{"compound": "NiMoF6", "space_group": "R-3", "method": "GGA-PBE", "volume [Å³/atom]": 13.7}
{"compound": "CsCe3Br10", "space_group": "Fm-3m", "method": "r2SCAN+U", "shear modulus [GPa]": 14, "Young's modulus [GPa]": 38}
{"compound": "14H-silicon carbide", "system": "(10-10) biaxial strain, ε = -1.5%", "method": "GFN1-xTB (tight binding)", "energy relative to the unstrained cell [meV/atom]": 7.363, "mean in-plane stress, positive in tension [GPa]": -7.073}
{"compound": "thallium magnesium fluoride fluoroperovskite", "method": "PBEsol's bands and phonons, by Fröhlich's formula", "Fröhlich coupling α of the more strongly coupled carrier": 8.4}
{"compound": "Na3AlP2", "space_group": "Ibam", "method": "r²SCAN", "static permittivity": 14.8}
{"compound": "HfTaB₂ (hafnium tantalum boride)", "space_group": "P4/mmm, tetragonal", "system": "(110) surface plane, 9.3 Å slab", "method": "r²SCAN", "density of states within about 0.2 eV of the Fermi level [states/eV per atom]": 0.541}
{"compound": "ScBC", "space_group": "P-6m2", "method": "r²SCAN", "energy above competing phases [meV/atom]": 36, "states at Fermi level [per eV per atom]": 0.09}
{"compound": "δ-AuSn", "system": "(11-20) biaxial strain, ε = +0.8%", "method": "PW91", "volume [Å³/atom]": 24.1, "measured": "unstrained AuSn (P63/mmc): volume 22.35 Å³/atom (diffraction)"}
{"compound": "intermetallic CoFeNi₂", "space_group": "P4mm, tetragonal", "method": "MEAM (force field)", "volume [Å³/atom]": 11.2}
{"compound": "rock salt scandium nitride", "space_group": "Fm-3m, cubic", "system": "(001) biaxial strain, ε = -1.5%", "method": "GGA-PBEsol", "energy relative to the unstrained cell [meV/atom]": 8.238, "mean in-plane stress, positive in tension [GPa]": -7.921}
{"compound": "ordered Mg₀.₅Cd₀.₂₅Zn₀.₂₅O", "space_group": "Pm, monoclinic", "system": "+1.6% (001) biaxial strain, out-of-plane dimension fixed", "method": "HSE06@PBE", "calculated band gap [eV]": 2.61}
{"compound": "nickel selenate", "space_group": "Cmcm, orthorhombic", "method": "r2SCAN+U", "net moment [μB/atom]": 0.00}
{"compound": "SrTlV₂F₁₁ (strontium thallium vanadium fluoride)", "space_group": "I4/m, tetragonal", "method": "r²SCAN", "largest spin moment on one atom [μB]": 1.040}
{"compound": "NaAsS₂", "space_group": "P2₁/c, monoclinic", "method": "HSE06", "calculated band gap [eV]": 2.02, "measured": "band gap 2.23 eV"}
{"compound": "rutile magnesium fluoride", "space_group": "P4₂/mnm, tetragonal", "method": "r2SCAN, of the electrons alone, at long wavelengths", "birefringence": 0.013, "refractive index": 1.398, "measured": "size of the birefringence 0.012 (single crystal, at 589.3 nm), refractive index 1.38 (approximate)"}
{"compound": "Cs₃BiO₄ (cesium bismuth oxide)", "space_group": "Pnma, orthorhombic", "method": "r2SCAN+rVV10", "lowest optical vibration at Γ [cm⁻¹]": 17, "highest vibration at Γ, with the longitudinal shift [cm⁻¹]": 646}
{"compound": "aluminum arsenide", "system": "(111) biaxial strain, ε = -2%", "method": "GFN1-xTB (tight binding)", "energy relative to the unstrained cell [meV/atom]": 7.516, "mean in-plane stress, positive in tension [GPa]": -2.832}
{"compound": "Ag5Mn4O10", "space_group": "P1", "method": "r2SCAN+U", "density [g/cm³]": 6.75}
{"compound": "ordered Mg₀.₅Zn₀.₅Te", "space_group": "P3m1, trigonal", "method": "GGA-PBEsol", "elastic constant C13 [GPa]": 27.21, "elastic constant C33 [GPa]": 78.92, "elastic constant C44 [GPa]": 12.02, "Poisson's ratio (Hill average)": 0.336, "longitudinal speed of sound in a polycrystal [km/s]": 3.659, "transverse speed of sound in a polycrystal [km/s]": 1.818}
{"compound": "γ-magnesium orthogermanate", "method": "r²SCAN", "density [g/cm³]": 4.39, "cohesive energy [eV/atom]": 5.23, "measured": "density 4.389 g/cm³ (spinel, single crystal, 298 K)"}
{"compound": "Pb₂YbCl₆ (lead ytterbium chloride)", "space_group": "C2/m, monoclinic", "method": "r²SCAN", "energy of formation [eV/atom]": -1.78}
{"compound": "Cs2LiScF6", "space_group": "Fm-3m", "method": "r²SCAN", "density [g/cm³]": 4.44, "cohesive energy [eV/atom]": 4.78}
{"compound": "NiAl5", "space_group": "P4/mmm", "method": "EAM (force field)", "elastic constant C44 [GPa]": 35.95, "Poisson's ratio (Hill average)": 0.331, "longitudinal speed of sound in a polycrystal [km/s]": 5.987, "transverse speed of sound in a polycrystal [km/s]": 3.011, "elastic Debye temperature [K]": 400.7}
{"compound": "GdOs₃B₂ (gadolinium osmium boride)", "space_group": "P6/mmm, hexagonal", "method": "r²SCAN", "calculated band gap [eV]": 0.00}